DFT results

Calculations on tetragonal Mo2GaB2 [I-4m2, tetragonal] with DFT-r2SCAN yield a volume of 11.1 Å³ per atom.
Calculations on tetragonal ZrPd6Cu [P4/mmm, tetragonal] with DFT-r2SCAN yield a volume of 15.1 Å³ per atom.
With DFT-PBEsol, we obtain for monoclinic KHf2PbO6 [C2/c, monoclinic] a volume of 17.4 Å³ per atom.
Calculations on tetragonal La2PdCu3Sb4 [P-4m2, tetragonal] with DFT-r2SCAN yield a volume of 22.2 Å³ per atom.
Calculations on monoclinic V2Au [C2/m, monoclinic] (under biaxial strain of -0.5% in the (100) plane) with DFT-r2SCAN yield a volume of 14.5 Å³ per atom.
When unstrained TiAl2 (Cmmm) is measured, the volume is 16.09 Å³/atom (diffraction). With DFT-r2SCAN, we obtain for r-TiAl2 (under biaxial strain of +0.75% in the (001) plane) a volume of 15.9 Å³ per atom.
Calculations on orthorhombic TaV5Pd4 [Cmmm, orthorhombic] with DFT-PBEsol (remark: doubtful: it relaxed to a cell whose proportions differ from the given one's by over 8%) yield a volume of 14.1 Å³ per atom.
With DFT-r2SCAN, we obtain for trigonal CaIrSiO6 [P-31c, trigonal] a volume of 11.7 Å³ per atom.
Calculations on Cs2CaMn2Te4 [C2/m] (+2.4% biaxial strain in the (010) plane) with DFT-PBEsol yield a volume of 35.8 Å³ per atom.
With DFT-r2SCAN, we obtain for Fe8Pt [I4/mmm] a volume of 12.2 Å³ per atom.
With r²SCAN+U+rVV10, we obtain for monoclinic CsKCoBr4 [P2_1/m, monoclinic] a volume of 34.0 Å³ per atom.
Calculations on trigonal MgCd2Zn3Te6 [P3m1, trigonal] with B3LYP yield a volume of 33.4 Å³ per atom.